Computed values

crystal & symmetry & system & functional & remark & result & experiment \\
\hline
LiAgMn2Cl6 & R3 & - & r2SCAN+U & - & magnetization M 0.00 μ_B/atom & - \\
Ti$_4$WRu$_3$ & P4/mmm & lattice parameters set to Ti$_4$WCo$_3$ values & SevenNet-l3i5 (machine-learned potential) & - & minimum optical phonon frequency ω$_{min}$ at the Γ point (imaginary modes negative) 58.81 cm-1 & - \\
La2CuAgAs2O2 & #115 & - & r2SCAN & - & mean atoms-in-molecules (AIM) basin volume for La 19.8 Å3; mean atoms-in-molecules (AIM) basin volume for Cu 14.5 Å3; mean atoms-in-molecules (AIM) basin volume for Ag 18.9 Å3; mean atoms-in-molecules (AIM) basin volume for As 25.7 Å3; mean atoms-in-molecules (AIM) basin volume for O 13.4 Å3 & - \\
La4N2Se3 & C2/c & interstitial N & r2SCAN+rVV10 with HSE06 band edges & further charges may be stable & zero-phonon line (ZPL) for hole capture at q = 0 1.32 eV; relaxation energy E$_{rel}$ (hole capture, initial charge 0) 0.93 eV; average phonon energy for hole capture in charge state 0 50 meV; crossing-point barrier for nonradiative multiphonon hole capture by the center in charge state 0 0.04 eV & - \\
Rb$_2$W$_3$O$_9$(TeO$_3$) & P31c & temp. 600 K & r2SCAN & - & a-axis κ$_{ph}$ within one 100 nm crystallite 1.1 W/mK; intragranular κ$_{lat}$ along the b axis (grain size 100 nm) 1.1 W/mK; phonon thermal conductivity in the c direction inside one 100 nm grain 0.48 W/mK & - \\
Hf2ZnAl3 & R-3m & - & r2SCAN & - & Drude plasma energy ħΩ_p 3.26 eV; root-mean-square Fermi velocity 4.54 ×10⁵ m/s; ρ·λ 21.7 ×10⁻¹⁶ Ω m²; minimum plasma frequency 3.11 eV; maximum plasma frequency 3.33 eV; resistivity scaling figure of merit ρλ for the best axis 20.7 ×10⁻¹⁶ Ω m² & - \\
Ra3Mo2O9 & R-3c & - & Boltzmann equation in r2SCAN & - & Wigner coherence term as a fraction of the total lattice thermal conductivity at 300 K (r2SCAN, Boltzmann transport) 30.26 %; κ$_L$ anisotropy (max/min) at 300 K from the r²SCAN phonon BTE 1.15; worst-direction phonon thermal conductivity k$_{ph}$ at 300 K (Boltzmann transport, r2SCAN) 1.03 W/mK; ⟨Γ/ω⟩ (phonon BTE, r2SCAN, 300 K) 6.82 %; average lattice thermal conductivity at 300 K from the Boltzmann transport equation with r2SCAN 1.09 W/mK & - \\
ferroelectric lithium metaniobate & R3c & - & r2SCAN & - & bulk modulus B$_0$ 117 GPa & bulk modulus = 112 GPa \\
rock-salt ErAs(100)/cubic NaBr(100) contact & - & - & r2SCAN+rVV10 with HSE06 band edges & this method failed a lab check: a barrier's change between two metals on one substrate; 4f levels left out & n-type SBH 1.37 eV; p-type SBH 3.97 eV & - \\
Y$_5$LiIn$_4$ & P4/mmm & - & PBEsol & - & DOS near E$_F$ (about ±0.2 eV) 0.675 states/eV per atom & - \\
stage-2 lithiated graphite (LiC$_{12}$) & - & (0001) facet, terminated by 6 C, with Li beneath & r2SCAN+rVV10 & - & cleavage energy E$_{cl}$ 29.7 meV/Å^2; average surface stress (f$_{xx}$ + f$_{yy}$)/2 (positive in tension) -0.1 N/m & - \\
LaNiIr & P$\bar{6}$m2 & - & r2SCAN & - & Fermi-level density of states 0.33 per eV per atom & - \\
Sr$_2$MnPt$_7$P$_3$ & I$\bar{4}$m2 & - & r2SCAN & - & volume scaling exponent of the magnetic moment 0.06; hydrostatic bulk modulus 153 GPa & - \\
CrSnO2 & P63/mmc & - & r2SCAN+U & - & total DOS at the Fermi energy calculated with SOC 0.09 per eV per atom & - \\
C$_6$H$_{18}$B$_{10}$O$_2$ & P$\bar{1}$ & - & r2SCAN+rVV10 & - & V/N 8.4 A^3/atom & volume = 9.27 Å³/atom (293 K, diffraction) \\
CsGdZnS$_3$ & Cmcm & - & r2SCAN+rVV10 & - & energy offset ΔE to the next same-spin valence band 0.00 eV & - \\